DFT results

- monoclinic CuSeO4 (cupric selenate) in C2/c, #15: r²SCAN G-modulus 17.3 GPa, modulus of elasticity 42.0 GPa, negative ratio of transverse to axial strain 0.22, calculated density 4.00 g/cm³, bulk modulus 21.4 GPa, universal anisotropy index A^U 6.0
- monoclinic La2Pd2Cu3 in C2/m, #12: r²SCAN G-modulus 23.1 GPa, modulus of elasticity 62.8 GPa, negative ratio of transverse to axial strain 0.36, calculated density 8.03 g/cm³, bulk modulus 68.9 GPa, universal anisotropy index A^U 1.3
- hexagonal LuNiAl in P-62m, #189: r²SCAN G-modulus 37.6 GPa, modulus of elasticity 101 GPa, negative ratio of transverse to axial strain 0.35, calculated density 8.49 g/cm³, bulk modulus 109 GPa, universal anisotropy index A^U 3.1
- orthorhombic CuMnTiS4 in Imma, #74: r²SCAN G-modulus 34 GPa, modulus of elasticity 91 GPa
- BaSr3Si2 in Pmc21: r²SCAN G-modulus 17.5 GPa, modulus of elasticity 44.0 GPa, negative ratio of transverse to axial strain 0.25, calculated density 3.63 g/cm³, bulk modulus 29.6 GPa, universal anisotropy index A^U 0.18
- TbTiGe in P4/nmm: r²SCAN G-modulus 58.0 GPa, modulus of elasticity 144 GPa, negative ratio of transverse to axial strain 0.24, calculated density 7.31 g/cm³, bulk modulus 91.4 GPa, universal anisotropy index A^U 0.68
- monoclinic Ga2Te2Se in Cc, #9: r2SCAN+rVV10 G-modulus 20.1 GPa, modulus of elasticity 49.3 GPa, negative ratio of transverse to axial strain 0.23, calculated density 5.33 g/cm³, bulk modulus 29.8 GPa, universal anisotropy index A^U 0.42; vs measured: Ga2Te2Se (defect zincblende, semi-periodic 2D vacancy structures, F-43m): bulk modulus 40.5 GPa (powder, 300 K, high-pressure X-ray diffraction in diamond anvil cell)
- monoclinic Ba3Mo2O8 in C2, #5: r2SCAN+U G-modulus 24.7 GPa, modulus of elasticity 64.9 GPa, negative ratio of transverse to axial strain 0.31, calculated density 5.53 g/cm³, bulk modulus 55.7 GPa, universal anisotropy index A^U 1.1